Computed values

| Crystal | Space group | Case | Theory | Remark | Result | observed |
|---|---|---|---|---|---|---|
| HfZrBSi | #123 | on the lattice of HfZrCSi | AM05 | - | DOS within ~0.2 eV of E_F 0.365 states/eV per atom; mean Fermi velocity ⟨v_F⟩ 7.031 10⁵ m/s | - |
| rock-salt HfN | #225 | - | revPBE | - | DOS within ~0.2 eV of E_F 0.302 states/eV per atom; mean Fermi velocity ⟨v_F⟩ 10.96 10⁵ m/s | - |
| Mn2Fe5 | #166 | +3% uniaxial strain along [0001] | DFT-PBE | doubtful | DOS within ~0.2 eV of E_F 1.807 states/eV per atom; energy relative to the unstrained structure 14.54 meV/atom; uniaxial tensile stress (negative in compression) 14.50 GPa | - |
| Ag2CuIn | #187 | - | DFT-r2SCAN | - | DOS within ~0.2 eV of E_F 0.257 states/eV per atom; mean Fermi velocity ⟨v_F⟩ 11.07 10⁵ m/s; free-carrier plasma energy averaged over all directions 7.587 eV; bare in-plane plasma frequency ω_p,ab 7.294 eV; ħω_p,c 8.142 eV; orientationally averaged ρλ figure of merit 10.62 10⁻¹⁶ Ω m² | - |
| CrB-type NbB | Cmcm | +3.38% shear strain between [010] and [001] | DFT (LDA) | - | DOS within ~0.2 eV of E_F 0.238 states/eV per atom; mean Fermi velocity ⟨v_F⟩ 5.869 10⁵ m/s | - |
| B2 NiAl | - | (110) facet, 8.2 Å film | revPBE | - | DOS within ~0.2 eV of E_F 0.524 states/eV per atom | - |
| Au3Sn | #187 | at 2.5 GPa | LAK | - | DOS within ~0.2 eV of E_F 0.293 states/eV per atom; mean Fermi velocity ⟨v_F⟩ 12.19 10⁵ m/s | - |
| Ta2CSi | #25 | - | DFT (LDA) | - | DOS within ~0.2 eV of E_F 0.555 states/eV per atom; mean Fermi velocity ⟨v_F⟩ 3.315 10⁵ m/s | - |
| beta1-NiZn | - | - | DFT-PBE | - | DOS within ~0.2 eV of E_F 0.310 states/eV per atom; mean Fermi velocity ⟨v_F⟩ 7.281 10⁵ m/s; free-carrier plasma energy averaged over all directions 6.187 eV; bare in-plane plasma frequency ω_p,ab 5.318 eV; ħω_p,c 7.634 eV; orientationally averaged ρλ figure of merit 10.04 10⁻¹⁶ Ω m² | - |
| TiNbN | #156 | - | DFT-PBEsol | - | DOS within ~0.2 eV of E_F 0.319 states/eV per atom; mean Fermi velocity ⟨v_F⟩ 2.863 10⁵ m/s; G_VRH 111.9 GPa; polycrystalline Young's modulus (Hill) 288.7 GPa; c11 419.7 GPa; c12 146.0 GPa | - |
| B2 TaW | - | - | DFT-PBEsol | - | DOS within ~0.2 eV of E_F 0.678 states/eV per atom; mean Fermi velocity ⟨v_F⟩ 7.211 10⁵ m/s; free-carrier plasma energy averaged over all directions 8.242 eV; orientationally averaged ρλ figure of merit 6.122 10⁻¹⁶ Ω m² | - |
| Ti3Nb2N5 | #139 | - | DFT-PBE | - | DOS within ~0.2 eV of E_F 0.389 states/eV per atom | - |
| AgCuTi2 | #156 | - | WC | - | DOS within ~0.2 eV of E_F 0.852 states/eV per atom; mean Fermi velocity ⟨v_F⟩ 1.964 10⁵ m/s | - |
| Nb | #229 | -2% uniaxial strain along [110] | DFT-PBEsol | - | DOS within ~0.2 eV of E_F 1.475 states/eV per atom; mean Fermi velocity ⟨v_F⟩ 5.712 10⁵ m/s; free-carrier plasma energy averaged over all directions 9.445 eV; orientationally averaged ρλ figure of merit 3.797 10⁻¹⁶ Ω m²; energy relative to the unstrained structure 1.998 meV/atom; uniaxial tensile stress (negative in compression) -1.400 GPa | unstrained Nb (Im-3m): plasma energy 7.21 eV (from infrared Drude fit, optical), product of resistivity and mean free path 3.7 10⁻¹⁶ Ω m² (the empirical constant of Goodman and Kuhn) |
| Cu3Au-type InPt3 | - | - | DFT-r2SCAN | - | DOS within ~0.2 eV of E_F 0.712 states/eV per atom; mean Fermi velocity ⟨v_F⟩ 4.195 10⁵ m/s; free-carrier plasma energy averaged over all directions 5.011 eV; orientationally averaged ρλ figure of merit 9.671 10⁻¹⁶ Ω m² | - |
| Rh3Cu | #187 | - | DFT-PBEsol | - | DOS within ~0.2 eV of E_F 1.428 states/eV per atom; mean Fermi velocity ⟨v_F⟩ 3.201 10⁵ m/s; G_VRH 105.3 GPa; polycrystalline Young's modulus (Hill) 277.5 GPa; c11 441.5 GPa; c12 174.6 GPa | - |
| LaIn3 | #221 | +4.5% uniaxial strain along [110], other dimensions held | revPBE | - | DOS within ~0.2 eV of E_F 0.526 states/eV per atom; mean Fermi velocity ⟨v_F⟩ 5.710 10⁵ m/s | - |
| ZnSe | #225 | - | DFT-PBE | doubtful | DOS within ~0.2 eV of E_F 0.273 states/eV per atom | - |
| LaOs2Si2 | I4/mmm | - | DFT-PBEsol | - | DOS within ~0.2 eV of E_F 0.509 states/eV per atom; G_VRH 83.73 GPa; polycrystalline Young's modulus (Hill) 212.2 GPa; c11 266.8 GPa; c12 104.7 GPa; c13 106.3 GPa | - |
| V4GaS8 | #216 | (001) facet, 9.7 Å film | DFT-PBE | doubtful | DOS within ~0.2 eV of E_F 0.297 states/eV per atom; spin polarization P close to the Fermi level -60.44 % | - |
| MnP-type IrSi | Pnma | - | DFT-r2SCAN | - | DOS within ~0.2 eV of E_F 0.352 states/eV per atom | - |
| InTe | #225 | -2% biaxial strain in the (111) plane | DFT-PBEsol | - | DOS within ~0.2 eV of E_F 0.441 states/eV per atom; mean Fermi velocity ⟨v_F⟩ 10.40 10⁵ m/s; free-carrier plasma energy averaged over all directions 6.955 eV; bare in-plane plasma frequency ω_p,ab 6.882 eV; ħω_p,c 7.100 eV; orientationally averaged ρλ figure of merit 11.50 10⁻¹⁶ Ω m² | - |
| LiAgGe | #186 | on the lattice of LiGaGe | PBE+D3(BJ) | - | DOS within ~0.2 eV of E_F 0.372 states/eV per atom | - |
| HfNbN2 | #187 | - | DFT-PBEsol | - | DOS within ~0.2 eV of E_F 0.418 states/eV per atom; mean Fermi velocity ⟨v_F⟩ 3.591 10⁵ m/s; G_VRH 185.0 GPa; polycrystalline Young's modulus (Hill) 458.1 GPa; c11 535.3 GPa; c12 177.3 GPa | - |
| ordered Zr0.5Ti0.5GeSi | #5 | +3% biaxial strain in the (001) plane, other dimensions held | rSCAN | - | DOS within ~0.2 eV of E_F 0.341 states/eV per atom | - |
| TaSiC2 | #115 | - | DFT-PBEsol | - | DOS within ~0.2 eV of E_F 0.506 states/eV per atom; mean Fermi velocity ⟨v_F⟩ 4.176 10⁵ m/s; G_VRH 58.08 GPa; polycrystalline Young's modulus (Hill) 159.2 GPa; c11 362.3 GPa; c12 95.34 GPa | - |
| AgCuI2 | I4/mcm | - | DFT (LDA) | - | DOS within ~0.2 eV of E_F 0.551 states/eV per atom | - |
| NiAs-type LaI | - | - | DFT (LDA) | - | DOS within ~0.2 eV of E_F 0.552 states/eV per atom; mean Fermi velocity ⟨v_F⟩ 3.956 10⁵ m/s | - |
| rock-salt TiN | - | -1.2% uniaxial strain along [110] | DFT-r2SCAN | - | DOS within ~0.2 eV of E_F 0.406 states/eV per atom; mean Fermi velocity ⟨v_F⟩ 7.279 10⁵ m/s; free-carrier plasma energy averaged over all directions 7.900 eV; orientationally averaged ρλ figure of merit 5.980 10⁻¹⁶ Ω m²; energy relative to the unstrained structure 1.990 meV/atom; uniaxial tensile stress (negative in compression) -5.812 GPa | unstrained TiN (Fm-3m): plasma energy 7 eV |
| TaVW2 | #123 | on the lattice of TaNbW2 | DFT-r2SCAN | - | DOS within ~0.2 eV of E_F 0.877 states/eV per atom; mean Fermi velocity ⟨v_F⟩ 5.203 10⁵ m/s; free-carrier plasma energy averaged over all directions 7.169 eV; bare in-plane plasma frequency ω_p,ab 7.152 eV; ħω_p,c 7.204 eV; orientationally averaged ρλ figure of merit 6.257 10⁻¹⁶ Ω m² | - |
| ZrTi3N4 | Cmmm | - | DFT (LDA) | - | DOS within ~0.2 eV of E_F 0.409 states/eV per atom | - |
| Pt2Al3 | #164 | -0.5% uniaxial strain along [0001] | DFT-PBE | - | DOS within ~0.2 eV of E_F 0.177 states/eV per atom; energy relative to the unstrained structure 0.328 meV/atom; uniaxial tensile stress (negative in compression) -1.208 GPa | - |